First-principles data

C<sub>11</sub>H<sub>14</sub>N<sub>2</sub>O<sub>4</sub>S (P2<sub>1</sub>, #4)
functional: r2SCAN+rVV10
principal component of the electric field gradient at the sulfur site: 4.71 ×10²¹ V/m²
S quadrupolar asymmetry parameter η<sub>Q</sub>: 0.54
S quadrupolar coupling constant C<sub>Q</sub> (absolute value): 7.91 MHz
maximum sulfur nuclear quadrupole resonance (NQR) frequency: 4.14 MHz

K<sub>2</sub>In<sub>2</sub>RuO<sub>6</sub> (C2/m, #12)
functional: DFT-r2SCAN
principal component of the electric field gradient at the potassium site: -4.19 ×10²¹ V/m²
K quadrupolar asymmetry parameter η<sub>Q</sub>: 0.11
K quadrupolar coupling constant C<sub>Q</sub> (absolute value): 6.11 MHz
maximum potassium nuclear quadrupole resonance (NQR) frequency: 3.06 MHz
principal component of the electric field gradient at the indium site: 8.30 ×10²¹ V/m²
In quadrupolar asymmetry parameter η<sub>Q</sub>: 0.04

Ni4Cu2Si7 (C2/m)
functional: DFT-r2SCAN
principal component of the electric field gradient at the copper site: -4.31 ×10²¹ V/m²
Cu quadrupolar asymmetry parameter η<sub>Q</sub>: 0.61
Cu quadrupolar coupling constant C<sub>Q</sub> (absolute value): 22.9 MHz
maximum copper nuclear quadrupole resonance (NQR) frequency: 12.1 MHz

Mg<sub>5</sub>Zn<sub>2</sub>Sn (I4/mcm, #140)
functional: DFT-r2SCAN
principal component of the electric field gradient at the zinc site: -1.63 ×10²¹ V/m²
Zn quadrupolar asymmetry parameter η<sub>Q</sub>: 0.45
Zn quadrupolar coupling constant C<sub>Q</sub> (absolute value): 4.82 MHz
maximum zinc nuclear quadrupole resonance (NQR) frequency: 1.40 MHz
principal component of the electric field gradient at the tin site: 6.11 ×10²¹ V/m²
Sn quadrupolar asymmetry parameter η<sub>Q</sub>: 0.00

CuCNH2S2 (P212121)
functional: DFT-r2SCAN
principal component of the electric field gradient at the copper site: 2.61 ×10²¹ V/m²
Cu quadrupolar asymmetry parameter η<sub>Q</sub>: 0.59
Cu quadrupolar coupling constant C<sub>Q</sub> (absolute value): 13.9 MHz
maximum copper nuclear quadrupole resonance (NQR) frequency: 7.33 MHz
principal component of the electric field gradient at the carbon site: 2.71 ×10²¹ V/m²
C quadrupolar asymmetry parameter η<sub>Q</sub>: 0.03

Zr<sub>3</sub>Cu<sub>4</sub>P<sub>2</sub> (P-62m, #189)
functional: DFT-r2SCAN
principal component of the electric field gradient at the zirconium site: 2.01 ×10²¹ V/m²
Zr quadrupolar asymmetry parameter η<sub>Q</sub>: 0.66
Zr quadrupolar coupling constant C<sub>Q</sub> (absolute value): 8.57 MHz
maximum zirconium nuclear quadrupole resonance (NQR) frequency: 2.40 MHz
principal component of the electric field gradient at the phosphorus site: -2.58 ×10²¹ V/m²
P quadrupolar asymmetry parameter η<sub>Q</sub>: 0.00

Na<sub>2</sub>MnSe<sub>3</sub> (C2/m, #12)
functional: DFT-r2SCAN
principal component of the electric field gradient at the manganese site: 0.70 ×10²¹ V/m²
Mn quadrupolar asymmetry parameter η<sub>Q</sub>: 0.69
Mn quadrupolar coupling constant C<sub>Q</sub> (absolute value): 5.60 MHz
maximum manganese nuclear quadrupole resonance (NQR) frequency: 1.56 MHz

lithium niobate (LiNbO<sub>3</sub>) (P4mm, #99)
functional: DFT-r2SCAN
principal component of the electric field gradient at the lithium site: 0.22 ×10²¹ V/m²
Li quadrupolar asymmetry parameter η<sub>Q</sub>: 0.00
Li quadrupolar coupling constant C<sub>Q</sub> (absolute value): 0.210 MHz
maximum lithium nuclear quadrupole resonance (NQR) frequency: 0.105 MHz
principal component of the electric field gradient at the niobium site: 3.66 ×10²¹ V/m²
Nb quadrupolar asymmetry parameter η<sub>Q</sub>: 0.00
measured: LiNbO3 (R3c): quadrupole coupling 0.0552 MHz (for Li, for ⁷Li)

LaV<sub>2</sub>Al<sub>20</sub> (Fd-3m, #227)
functional: DFT-r2SCAN
principal component of the electric field gradient at the lanthanum site: 0.00 ×10²¹ V/m²
principal component of the electric field gradient at the vanadium site: -2.13 ×10²¹ V/m²
V quadrupolar asymmetry parameter η<sub>Q</sub>: 0.00
V quadrupolar coupling constant C<sub>Q</sub> (absolute value): 2.67 MHz
maximum vanadium nuclear quadrupole resonance (NQR) frequency: 0.573 MHz

Mn2Os(CN)6 (P-31m)
functional: DFT-r2SCAN
principal component of the electric field gradient at the nitrogen site: -4.88 ×10²¹ V/m²
N quadrupolar asymmetry parameter η<sub>Q</sub>: 0.00
N quadrupolar coupling constant C<sub>Q</sub> (absolute value): 2.41 MHz
maximum nitrogen nuclear quadrupole resonance (NQR) frequency: 1.81 MHz

ungemachite (K<sub>3</sub>Na<sub>8</sub>Fe(NO<sub>3</sub>)<sub>2</sub>(SO<sub>4</sub>)<sub>6</sub>·6H<sub>2</sub>O)
functional: r2SCAN+U+rVV10
principal component of the electric field gradient at the nitrogen site: -0.015 ×10²¹ V/m²
N quadrupolar asymmetry parameter η<sub>Q</sub>: 0.00
N quadrupolar coupling constant C<sub>Q</sub> (absolute value): 0.0073 MHz
maximum nitrogen nuclear quadrupole resonance (NQR) frequency: 0.0054 MHz
principal component of the electric field gradient at the sulfur site: 3.17 ×10²¹ V/m²
S quadrupolar asymmetry parameter η<sub>Q</sub>: 0.12

RbAgThS<sub>3</sub> (Cmcm, #63)
functional: r2SCAN+rVV10
principal component of the electric field gradient at the thorium site: -16.5 ×10²¹ V/m²
Th quadrupolar asymmetry parameter η<sub>Q</sub>: 0.73
Th quadrupolar coupling constant C<sub>Q</sub> (absolute value): 1244 MHz
maximum thorium nuclear quadrupole resonance (NQR) frequency: 344 MHz

C<sub>13</sub>H<sub>17</sub>NO<sub>3</sub>SSe<sub>2</sub> (P-1, #2)
functional: r2SCAN+rVV10
principal component of the electric field gradient at the nitrogen site: -10.4 ×10²¹ V/m²
N quadrupolar asymmetry parameter η<sub>Q</sub>: 0.31
N quadrupolar coupling constant C<sub>Q</sub> (absolute value): 5.14 MHz
maximum nitrogen nuclear quadrupole resonance (NQR) frequency: 4.26 MHz
principal component of the electric field gradient at the sulfur site: 3.34 ×10²¹ V/m²
S quadrupolar asymmetry parameter η<sub>Q</sub>: 0.44

Nb<sub>2</sub>Mn<sub>3</sub>Si (P6<sub>3</sub>/mmc, #194)
functional: DFT-r2SCAN
principal component of the electric field gradient at the niobium site: -0.36 ×10²¹ V/m²
Nb quadrupolar asymmetry parameter η<sub>Q</sub>: 0.00
Nb quadrupolar coupling constant C<sub>Q</sub> (absolute value): 2.82 MHz
maximum niobium nuclear quadrupole resonance (NQR) frequency: 0.469 MHz
principal component of the electric field gradient at the manganese site: -4.19 ×10²¹ V/m²
Mn quadrupolar asymmetry parameter η<sub>Q</sub>: 0.37

La<sub>6</sub>Bi<sub>3</sub>Te<sub>2</sub>Se (C2/m, #12)
functional: r2SCAN+rVV10
principal component of the electric field gradient at the tellurium site: -2.86 ×10²¹ V/m²
Te quadrupolar asymmetry parameter η<sub>Q</sub>: 0.38
principal component of the electric field gradient at the selenium site: 1.75 ×10²¹ V/m²
Se quadrupolar asymmetry parameter η<sub>Q</sub>: 0.93

Sr<sub>5</sub>Al<sub>5</sub>Sn (P-6m2, #187)
functional: DFT-r2SCAN
principal component of the electric field gradient at the tin site: 3.10 ×10²¹ V/m²
Sn quadrupolar asymmetry parameter η<sub>Q</sub>: 0.00